DFT results

We ran DFT (PBE) on NaCl-type KBr (6 GPa) (remark: doubtful) and found that its mean linear expansion coefficient α at room temperature is 13.93 10⁻⁶/K and its average Grüneisen parameter at room temperature is 1.199. In experiments on KBr (Fm-3m) at ambient pressure, the Grüneisen parameter is 1.45 (298 K, thermodynamic Grüneisen parameter). In experiments on KBr (NaCl structure, Fm-3m) at ambient pressure, the linear thermal expansion coefficient is 38.7 10⁻⁶/K (290 K, optical interference).
We ran DFT (PBEsol) on tetragonal PdO (No. 131) (10 GPa) (remark: doubtful) and found that its mean linear expansion coefficient α at room temperature is 3.761 10⁻⁶/K, its linear thermal expansion coefficient perpendicular to the c axis at room temperature is 3.259 10⁻⁶/K and its CTE ∥ c at room temperature is 4.765 10⁻⁶/K. In the lab, PdO (tetragonal, P42/mmc) at ambient pressure shows a linear thermal expansion coefficient of 7.7 10⁻⁶/K (along c, 293 to 1023 K) and a linear thermal expansion coefficient of 6.7 10⁻⁶/K (along a, 293 to 1023 K).
We ran DFT (PBEsol) on Si (remark: doubtful) and found that its mean linear expansion coefficient α at room temperature is 2.421 10⁻⁶/K. As measured, it has a linear thermal expansion coefficient of 2.5 10⁻⁶/K (diamond, 300 K).
We ran DFT (PBEsol) on Sn3PbTe4 (No. 221) (remark: doubtful) and found that its mean linear expansion coefficient α at room temperature is 19.59 10⁻⁶/K and its average Grüneisen parameter at room temperature is 2.199.
We ran DFT (PBEsol) on rock salt KI (4 GPa) (remark: doubtful: the k-mesh, or the interpolation on it, may be too coarse) and found that its mean linear expansion coefficient α at room temperature is 16.34 10⁻⁶/K and its average Grüneisen parameter at room temperature is 1.289. As measured, KI (Fm-3m) at ambient pressure has a linear thermal expansion coefficient of 42.6 10⁻⁶/K (313 K). As measured, KI (NaCl structure, Fm-3m) at ambient pressure has a Grüneisen parameter of 1.45 (298 K, thermal expansion data).
We ran DFT (PBEsol) on rock salt KF (remark: doubtful) and found that its mean linear expansion coefficient α at room temperature is 32.26 10⁻⁶/K. In experiments on it, the linear thermal expansion coefficient is 30 10⁻⁶/K.
We ran DFT (PBEsol) on alpha-Sr (remark: doubtful: differences from other cells or methods may come from unequal k-meshes, smearings or other settings) and found that its mean linear expansion coefficient α at room temperature is 22.52 10⁻⁶/K and its average Grüneisen parameter at room temperature is 1.063. Measurements on Sr (Fm-3m) find a linear thermal expansion coefficient of 23 10⁻⁶/K and a Grüneisen parameter of 0.9.
We ran DFT-LDA on rock salt RbI (2 GPa) (remark: doubtful) and found that its mean linear expansion coefficient α at room temperature is 17.98 10⁻⁶/K and its average Grüneisen parameter at room temperature is 1.300. In the lab, RbI (Fm-3m) at ambient pressure shows a linear thermal expansion coefficient of 41.5 10⁻⁶/K (300 K) and a Grüneisen parameter of 1.51 (300 K).
We ran DFT (PBEsol) on AlSb (F-43m) (at 4 GPa) (remark: doubtful) and found that its mean linear expansion coefficient α at room temperature is 0.726 10⁻⁶/K. In experiments on AlSb (zincblende, F-43m) at ambient pressure, the linear thermal expansion coefficient is 3.7 10⁻⁶/K (300 K).
When rock salt BaO (6 GPa) is calculated with DFT-LDA (remark: doubtful), the mean linear expansion coefficient α at room temperature is 6.296 10⁻⁶/K and the average Grüneisen parameter at room temperature is 1.067. Experiment gives BaO (cubic, Fm-3m) at ambient pressure a linear thermal expansion coefficient of 17.8 10⁻⁶/K. Experiment gives BaO (rock salt, Fm-3m) at ambient pressure a Grüneisen parameter of 1.555 (280 K).
We ran DFT (PBEsol) on zinc blende CdS (2 GPa) (remark: doubtful) and found that its mean linear expansion coefficient α at room temperature is 1.012 10⁻⁶/K. As measured, CdS (hexagonal, P63mc) at ambient pressure has a linear thermal expansion coefficient of 4 10⁻⁶/K (300 K).